| formula | symmetry | case | experimental value | theory | remark | result |
|---|---|---|---|---|---|---|
| TmDyK₂Te₄ | #10 | - | - | HSE06 | 4f levels left out | calculated electronic band gap 1.92 eV |
| ZnIr₂YLa | #47 | (1,1) superlattice | - | SevenNet-0 (machine-learned potential) | - | incompressibility 106 GPa |
| HgAs₂ | #33 | with the lattice vectors of ZnAs₂ | - | HSE06 | - | conduction-band effective mass 0.13 m₀ |
| BiRaAtO₆ | #149 | - | - | r²SCAN | - | Vzz(Ra) -12.2 ×10²¹ V/m²; Ra-site field-gradient asymmetry parameter 0.00; Vzz(Bi) 10.2 ×10²¹ V/m²; Bi-site field-gradient asymmetry parameter 0.00; magnitude of the Bi quadrupole coupling constant 105 MHz; max. NQR freq. (Bi) 17.4 MHz |
| Al₂Co₂Fe₂TiHf | #115 | - | - | r²SCAN | - | B/G 1.42; longitudinal sound velocity vL 6.79 km/s; vt 4.10 km/s; mean sound velocity vm 4.53 km/s; ΘD 579 K; glass limit of κ_lat 1.5 W/mK |
| Ga₃Ni₄Ca₂Si | #115 | - | - | r²SCAN | - | magnetisation μ0M 0.029 T; spin polarization at the Fermi level 4 % |
| In₃PS₃ | #31 | absolute temperature 300 K | - | r2SCAN+rVV10 | - | frequency below which phonons contribute 50% of κL in 100 nm grains 50 1/cm; frequency below which phonons contribute 90% of κL in 100 nm grains 99 1/cm |
| AuSr₄ | #221 | recoil-free γ-ray resonance absorption by gold-197 | - | r²SCAN | - | quadrupolar splitting for Au 0.00 mm/s |
| chalcopyrite CuBSe₂ | - | uniaxial ε_[110] = +3%, ε⊥ = 0 | - | PBEsol | - | calculated electronic band gap 1.30 eV |
| TbKP₄O₁₂ | #4 | - | - | r²SCAN | - | powder d_eff 0.20 pm/V; max. d_SHG (all polarizations parallel) 0.29 pm/V; Miller coefficient 0.049 pm/V |
| a-B₀.₅₆Ca₀.₃₈Al₀.₀₆O₁.₃₁ | - | - | - | r2SCAN+rVV10 | a learned potential made the glass | ⟨Z*⟩ of Al 2.78 e; ⟨Z*⟩ of B 2.13 e; ⟨Z*⟩ of Ca 2.38 e; ⟨Z*⟩ of O -1.73 e |
| C₃₀H₂₆N₄S₄ | #2 | - | - | r2SCAN+rVV10 | - | energy above the convex hull 204 meV atom⁻¹; E_coh 5.03 eV atom⁻¹; density 1.51 g/cc |
| Fe₂Cu₄Y₂Sr₄O₁₅ | #69 | - | - | r2SCAN+U | - | Vzz(Cu) -10.1 ×10²¹ V/m²; Cu-site field-gradient asymmetry parameter 0.01; magnitude of the Cu quadrupole coupling constant 53.9 MHz; max. NQR freq. (Cu) 26.9 MHz; Vzz(Fe) -6.51 ×10²¹ V/m²; Fe-site field-gradient asymmetry parameter 0.49 |
| YSr₂PSe₆ | #140 | - | - | r²SCAN | the magnetic order is undecided | magnetic moment per atom 0.00 μ_B/atom |
| Rb3Se2S | P-62m | - | - | HSE06 | - | calculated electronic band gap 1.89 eV |
| Si₀.₄₆₈₇₅Ge₀.₅₃₁₂₅/Si₀.₇₅Ge₀.₂₅ heterojunction, coherently strained to (001)-oriented Si₀.₇₅Ge₀.₂₅ | - | - | - | HSE06 + spin-orbit coupling | - | electron barrier from Si₀.₄₆₈₇₅Ge₀.₅₃₁₂₅ into Si₀.₇₅Ge₀.₂₅ -0.144 eV; hole barrier from Si₀.₄₆₈₇₅Ge₀.₅₃₁₂₅ into Si₀.₇₅Ge₀.₂₅ 0.285 eV; calculated band gap Eg of Si₀.₄₆₈₇₅Ge₀.₅₃₁₂₅ 0.879 eV; calculated band gap Eg of Si₀.₇₅Ge₀.₂₅ 1.020 eV |
| CuNi₆Fe | #187 | - | - | r²SCAN | - | enthalpy of formation -0.01 eV atom⁻¹ |
| Ti₂ZrScAs₂(103) surface | #107 | half a plane of As termination above Zr and, on the other side, half a plane of As termination above Ti, As and Sc | - | r²SCAN | - | mean surface excess energy per unit area 1.84 J m-2; isotropic part of the mean tensile surface stress 1.3 N/m |
| MnAg₂Sb₂S₆ | #12 | - | - | r²SCAN | metallic, and in good metals electrons carry most of the heat | B/G 2.40; longitudinal sound velocity vL 4.19 km/s; vt 2.17 km/s; mean sound velocity vm 2.42 km/s; ΘD 261 K; glass limit of κ_lat 0.62 W/mK |
| IrAlMgLiO₆ | #5 | - | - | r²SCAN | - | enthalpy of formation -1.94 eV atom⁻¹ |
| NiGd | #63 | - | net moment 3.6 μB/atom | B3LYP | - | magnetic moment per atom 3.65 μ_B/atom |
| PaRbN₂ | #166 | - | - | r²SCAN | - | number of electrons in occupied 4p states per Rb atom 5.9; centre of gravity of the occupied Rb 4p states with respect to the top of the valence band -11.68 eV; number of electrons in occupied 6d states per Pa atom 2.0; centre of gravity of the occupied Pa 6d states with respect to the top of the valence band -2.26 eV; number of electrons in occupied 5f states per Pa atom 1.6; centre of gravity of the occupied Pa 5f states with respect to the top of the valence band -1.05 eV |
| GaAg₂CaF₈ | #10 | - | - | HSE06 | - | calculated minimum direct energy gap 0.97 eV |
| PtCdF₆ | #148 | - | - | r²SCAN | - | vibrational Helmholtz free energy at 50 K 52 meV atom⁻¹; vibrational Helmholtz free energy at 100 K 49 meV atom⁻¹; vibrational Helmholtz free energy at 200 K 34 meV atom⁻¹; vibrational Helmholtz free energy at 298 K 11 meV atom⁻¹; vibrational Helmholtz free energy at 600 K -99 meV atom⁻¹; vibrational Helmholtz free energy at 1000 K -302 meV atom⁻¹ |
| NiNa₂Br₄ | #55 | - | - | r²SCAN | - | density 3.98 g/cc; decomposition energy (negative if stable) 51 meV atom⁻¹; E_coh 3.02 eV atom⁻¹ |
| manganese monoboride (MnB) | #141 | (112) face | - | r²SCAN | - | work function φ 4.84 eV |
| BiRhBaSb | #129 | - | - | r2SCAN+rVV10 | - | Vzz(Ba) -5.46 ×10²¹ V/m²; Ba-site field-gradient asymmetry parameter 0.00; magnitude of the Ba quadrupole coupling constant 31.2 MHz; max. NQR freq. (Ba) 15.6 MHz; Vzz(Rh) -0.65 ×10²¹ V/m²; Rh-site field-gradient asymmetry parameter 0.00 |
| CaLa2HfO6 | P21/c | - | - | r²SCAN | - | strongest IR peak position 312 1/cm; infrared intensity IIR of the strongest IR-active phonon 1109 km/mol; combined IR intensity of all vibrational modes 9547 km/mol; frequency of the highest polar LO mode 626 1/cm |
| Ge₃Ta₄O₁₆ | #217 | - | - | a learned potential, on a structure that the potential relaxed and DFT didn't | - | MLIP-relaxed volume (no DFT relaxation) 12.12 Å^3/atom; formation energy from a machine-learning potential on its own relaxed structure without DFT relaxation -2.605 eV atom⁻¹; MLIP energy above competing phases (MLIP-relaxed structure, no DFT relaxation) 59 meV atom⁻¹ |
| zirconium oxide (ZrO₂) | #29 | barium at the zirconium position (BaZr) | - | r2SCAN with HSE06 band edges | - | (0/−2) defect level above the top of the valence band 1.53 eV; (0/−2) defect level below the bottom of the conduction band 3.96 eV |
| Fm-3m TiC(100) on P42/mnm TiO2(100) | - | - | - | r2SCAN+rVV10 | - | shortest film–substrate distance 1.98 angstrom; interfacial dipole -1.22 eV |
| Zn₃Au₂Ba | #12 | - | - | r²SCAN | - | L* value 86; redness (a*) -1; yellowness (b*) 5; chroma C* 5 |